DFT results

Crystal	Symmetry	System	Functional	Remark	Result	measured
EuRu2P2	I4/mmm	-	r2SCAN meta-GGA	-	color coordinate L* 71; redness (a*) 3; CIELAB b* -2; CIELAB chroma 3	-
C2 Sc2 Ta1	#15	-	r2SCAN+SOC	-	density of states N(E) averaged over approximately EF ± 0.2 eV 0.356 states/eV per atom	-
F5 K2 Na1 O1 Ti1	#107	(100) face, 11.7-Å-thick slab	HSE12s	doubtful: it includes the strain energy of another functional's geometry	surface energy per unit area 0.4 J/m2	-
HgI3	C2	-	r2SCAN+rVV10	-	energy separation ΔE to the next valence band 0.20 eV	-
Ca3 N6 Ti2 V1	#164	double counting: fixed, bands: pbesol, kelvin: 600	PBEsol+DMFT at 600 K with a fixed double counting, paramagnetic	-	DMFT bandgap Eg in the PM phase 0.0 eV; m*/m_DFT from DMFT 1.60; linear specific-heat coefficient γ (DMFT, per f.u.) 18.9 mJ/(mol K²); largest long-lived local moment along one axis in paramagnetic DMFT 0.58 μ_B; maximum root-mean-square z component of the instantaneous local moment in DMFT 1.72 μ_B	-
Pm-3m ScF3(110) on R-3m KPrO2(0001)	-	-	r2SCAN+rVV10 with HSE06 band edges	4f levels left out	ΔEv (ScF₃ relative to KPrO₂) -7.32 eV; ΔEc (ScF₃ relative to KPrO₂) -3.55 eV	-
Pd5Zn4Al	P4/mmm	(110) surface, 6.6 Å film	optB88-vdW	-	workfunction 4.6 eV	-
O2 Pb1 Zn1	#99	2D sheet, 1 ML	rev-vdW-DF2	doubtful	surface electron affinity χ 3.8 eV	-
H4 Mg1 Ni1 Sr1	#198	hydrogen vacancy (VH), at (0.93, 0.93, 0.93), Wyckoff 4a	HSE06 hybrid DFT	further charges may be stable	(0/+) donor level above the valence band 1.27 eV; (0/+) donor level below the conduction band 1.52 eV; (-/0) acceptor level above the valence band 2.09 eV; (-/0) acceptor level below the conduction band 0.71 eV	-
Cl6 Np1 Pb1 Tl1	#163	-	HSE06 hybrid DFT	-	computed minimum direct band gap 3.70 eV	-
chalcopyrite MgSiP₂	-	-	r2SCANh	-	computed band gap 2.1 eV	band gap = 2.34 eV (chalcopyrite, UV-vis-NIR transmittance)
Gd1 In1 Mg1	#189	-	r2SCAN meta-GGA	-	ΔEf -0.5 eV atom⁻¹	-
B8 Ni8 Sr3	#12	double counting: fixed, bands: pbesol, kelvin: 600	PBEsol+DMFT at 600 K with a fixed double counting, paramagnetic	-	DMFT bandgap Eg in the PM phase 0.0 eV; m*/m_DFT from DMFT 1.17; linear specific-heat coefficient γ (DMFT, per f.u.) 15.5 mJ/(mol K²); largest long-lived local moment along one axis in paramagnetic DMFT 0.04 μ_B; maximum root-mean-square z component of the instantaneous local moment in DMFT 1.04 μ_B	-
In2 Se4 Te1	#87	-	r2SCAN+rVV10 and r2SCAN	-	Fröhlich polaron constant α of conduction electrons 0.643; polaronic binding energy of a conduction electron 14 meV; polaron effective mass m*p (electron) 0.25 m0; average longitudinal optical (LO) phonon energy 22 meV	-
Ba2YInAg2S2Se4	C2/m	+1.5% uniaxial strain along [100]	r2SCAN meta-GGA	-	electron effective mass 0.25 m0	-
CdSO₄·H₂O	#14	300 K	r2SCAN meta-GGA	-	frequency ω at which the normalized cumulative κL of 100 nm grains reaches 50% 41 cm-1	-
Ba1 La1 Pd4	#216	-	r2SCAN meta-GGA	-	mean Bader charge on barium atoms 1.07 e; mean Bader charge on lanthanum atoms 1.45 e; mean Bader charge on palladium atoms -0.63 e	-
Cs2K2Zn4Sb3P	Cm	+2.4% uniaxial strain along [001], other dimensions held	DFT (PBEsol)	-	E_strained − E_unstrained 4.126 meV/atom; stress along the uniaxial loading direction (positive for tension) 1.780 GPa	-
Cd2 Cu1 Ga1 Se4	#121	-	DD-RSH-CAM with spin-orbit coupling	-	computed smallest vertical gap relative to the band gap Eg, both from DD-RSH-CAM 0.00 eV	-
C₁₂H₈MnN₄S₂	#15	-	r2SCAN+rVV10	-	Pugh ratio (K/G) 2.00; longitudinal elastic wave velocity (vl) 3.60 km/s; vt 1.97 km/s; vm 2.20 km/s; Debye temperature 289 K; theoretical minimum κL 0.82 W m-1 K-1	-
Sr4AgGa3	Pmm2	-	r2SCAN meta-GGA	-	average QTAIM atomic volume of Sr 23.7 Å3; average QTAIM atomic volume of Ag 39.4 Å3; average QTAIM atomic volume of Ga 38.9 Å3	-
Mg4 Mn1 Se5	#8	-	r2SCAN+rVV10	-	bulk elastic modulus 52 GPa	-
Mg1 N2 Ti1	#122	-	r2SCAN+rVV10	-	mean atomic volume 12 Å^3/atom	-
In1 Si1 Te3	#162	antimony substitutional on tellurium (SbTe)	r2SCAN+rVV10 with HSE06 band edges	-	zero-phonon transition energy for electron capture by the q = 0 defect 0.64 eV; Franck-Condon shift dFC for capture of an electron by a center of charge 0 0.15 eV; avg. phonon energy (e⁻ capture at q = 0) 19 meV; lower bound on the HR factor for electron capture at charge 0 8.2; classical electron capture barrier for charge state 0 0.39 eV; luminescence band maximum for radiative capture of an electron by the defect with charge 0 0.49 eV	-